First-principles data

Formula, Space group, System, Method, Result, measured
tetragonal Nb2RuCu, I4/mmm, -, DFT (r2SCAN), lowest optical phonon at the zone centre (negative if imaginary) 150.9 cm⁻¹, -
rhombohedral HfNbC2, R-3m, -, DFT (PBEsol), lowest optical phonon at the zone centre (negative if imaginary) 153.5 cm⁻¹; resistivity from phonons at 300 K (in the basal plane) 19.20 μΩ cm; resistivity from phonons at 300 K (along c) 16.88 μΩ cm; electron-phonon coupling constant λ 0.542; electrons' mean free path at 300 K 6.005 nm, -
rhombohedral RbLaO2, R-3m, 5 GPa, DFT (PBEsol), lowest optical phonon at the zone centre (negative if imaginary) 75.04 cm⁻¹; mean lattice thermal conductivity at 300 K 6.478 W/(m K); lattice thermal conductivity across the c axis at 300 K 7.773 W/(m K); lattice thermal conductivity along the c axis at 300 K 3.887 W/(m K); mean lattice thermal conductivity at 300 K with a single isotope of each element 6.517 W/(m K), -
tetragonal BaSe3, P-421m, biaxially strained by +1.5% in the (001) plane, DFT (PBEsol), lowest optical phonon at the zone centre (negative if imaginary) 54.81 cm⁻¹, -
TiNbWAl5, P4/mmm, -, DFT (PBEsol), lowest optical phonon at the zone centre (negative if imaginary) 121.0 cm⁻¹, -
AlB2-type HfB2, P6/mmm, 10 GPa, DFT (r2SCAN), lowest optical phonon at the zone centre (negative if imaginary) 470.0 cm⁻¹; resistivity from phonons at 300 K (in the basal plane) 4.077 μΩ cm; resistivity from phonons at 300 K (along c) 4.966 μΩ cm; electron-phonon coupling constant λ 0.126; electrons' mean free path at 300 K 52.02 nm, "HfB2 (P6/mmm) at ambient pressure: resistivity 10 μΩ cm; HfB2 (hexagonal, P6/mmm) at ambient pressure: resistivity 8.8 μΩ cm (298 K)"
hcp Re, -, biaxially strained by -3% in the (10-10) plane, EAM (force field), lowest optical phonon at the zone centre (negative if imaginary) 127.1 cm⁻¹, -
Au2S, Pn-3m, -, DFT (PBEsol), lowest optical phonon at the zone centre (negative if imaginary) 18.20 cm⁻¹, -
Nowotny–Juza LiZnP, -, -, PET-OMat-S (machine-learned potential), lowest optical phonon at the zone centre (negative if imaginary) 224.2 cm⁻¹, -
fluorite CeO2, -, -, DFT (PBEsol), lowest optical phonon at the zone centre (negative if imaginary) 279.8 cm⁻¹; mean electronic relative permittivity 7.821; long-wavelength refractive index (mean over directions) 2.797; birefringence (extraordinary less ordinary index) 0.000, "electronic permittivity 5.31 (single crystal, transmissivity and reflectivity), refractive index 2.2 (fluorite, infrared)"
trigonal LuYO3, P3m1, in the LaYO3 lattice, PET-OMAD-S (machine-learned potential), lowest optical phonon at the zone centre (negative if imaginary) 106.0 cm⁻¹, -
HgZn2Te3, I-4m2, -, PET-OMat-S (machine-learned potential), lowest optical phonon at the zone centre (negative if imaginary) 30.22 cm⁻¹; mean lattice thermal conductivity at 300 K 1.924 W/(m K); lattice thermal conductivity across the c axis at 300 K 2.238 W/(m K); mean lattice thermal conductivity at 300 K with a single isotope of each element 1.948 W/(m K), -